O3-NaScO2 in R-3m, -1% biaxial strain in the (0001) plane by GGA-PBE → hole mass (harmonic mean over directions) 0.995 m_e
Al2Ga4InYN8 in Pm, No. 6, +2.4% uniaxial deformation along [100] by GGA-PBEsol → hole mass (harmonic mean over directions) 0.850 m_e, energy relative to the unstrained cell 4.643 meV/atom, uniaxial stress, positive in tension 5.116 GPa
Bi2O2Se in I4/mmm, No. 139, (001) biaxial strain, ε = +1.5% by GGA-PBE → hole mass (harmonic mean over directions) 0.493 m_e [experiment: unstrained Bi2O2Se (I4/mmm): hole mass = 2.41 m_e (single crystal, longitudinal, ARPES)]
Pb2HfZrO6 in P4mm, 1 + 1 superlattice by GGA-PBEsol → hole mass (harmonic mean over directions) 0.566 m_e